First-principles data

formula & symmetry & case & method & remark & result & experiment \\
\hline
KAuSe2 & P4/mbm & -3% equibiaxial strain in (100) & r2SCAN+D3(BJ) & - & calculated smallest direct gap 1.285 eV & - \\
(100) BaSnNb2O8 surface & C2/m & 9.0 Å thick film & HSE06 & - & calculated smallest direct gap 3.026 eV & - \\
silicon tetrabromide & C2/c & under 8 GPa & HSE12s & - & calculated smallest direct gap 5.453 eV & - \\
CsMgP & P4/nmm & - & HSE06 & - & calculated smallest direct gap 2.066 eV & - \\
InAu2AsTe4 & P1 & - & HSE06 & - & calculated smallest direct gap 0.922 eV & - \\
ordered In0.25Ga0.75P0.5As0.5 & P3m1 & under 1 GPa & RS-DDH & - & calculated smallest direct gap 1.268 eV & - \\
C2Cl2FNS & P212121 & +3.6% equibiaxial strain in (001), other strain components zero & HSE06+D3 & - & calculated smallest direct gap 5.273 eV; energy relative to the unstrained cell 0.706 meV/atom; mean in-plane stress, positive in tension 0.359 GPa & - \\
C4H10N4O2 & P-1 & at 2 GPa & r2SCAN0 & doubtful: the cell may not be fully relaxed & calculated smallest direct gap 7.494 eV & - \\
cubic aluminum antimonide & - & [110]–[001] shear strain: +2.25% & PBEsol & - & calculated smallest direct gap 1.391 eV & unstrained AlSb (F-43m): smallest direct gap 2.27 eV (300 K) \\
ZnSnBi2 & I-42d & (110) surface, 9.1 Å film & HSE06 & - & calculated smallest direct gap 0.645 eV & - \\
ZrClI3 & P63mc & - & r2SCANh & - & calculated smallest direct gap 3.723 eV & - \\
Ba3STe2 & I4/mmm & - & PBEsol & - & calculated smallest direct gap 1.468 eV & - \\
Sc2YN3 & Cmcm & on the lattice of Sc2InN3 & HSE06 & - & calculated smallest direct gap 0.925 eV & - \\
Ga4Al4TeSe7 & P3m1 & -2% uniaxial strain along [11-20] & vdW-DF & - & calculated smallest direct gap 1.124 eV & - \\
GaAl5Sb3As3 & P3m1 & - & HSE06 & - & calculated smallest direct gap 0.556 eV & - \\
hexagonal WSi2 & P6222 & +1% uniaxial strain along [1-100] & HSE06 & - & calculated smallest direct gap 1.139 eV & - \\
In3Ga2Tl2P7 & R3m & - & r2SCAN & - & calculated smallest direct gap 0.328 eV & - \\
lanthanum scandate & P21/m & - & MS1 & - & calculated smallest direct gap 4.387 eV & LaScO3 (Pnma): band gap 6.0 eV (onset of optical conductivity) \\
GeSiO4 & Cmmm & +1.6% biaxial strain in the (010) plane, other dimensions held & MN12-SX & - & calculated smallest direct gap 4.754 eV & - \\
wurtzite gallium nitride & P63mc & under uniaxial strain of +2.4% in the [1-100] direction & SOGGA11 & - & calculated smallest direct gap 1.951 eV & unstrained GaN (P63mc): band gap 3.39 eV (bulk) \\
CsNaTeBr4Cl2 & C2 & - & HSE12 & - & calculated smallest direct gap 3.798 eV; shear modulus (Hill average) 3.06 GPa; Young's modulus (Hill average) 8.22 GPa; Poisson's ratio (Hill average) 0.341; longitudinal speed of sound in a polycrystal 2.033 km/s; transverse speed of sound in a polycrystal 0.998 km/s & - \\
SrBi2SnO6 & R3 & - & HSE06 & - & calculated smallest direct gap 4.211 eV & - \\
CsAuO & Cmcm & - & HSE06 & - & calculated smallest direct gap 2.889 eV & - \\
ordered In0.4Al0.6P0.2As0.8 & I-4m2 & - & optB88-vdW & - & calculated smallest direct gap 0.965 eV & - \\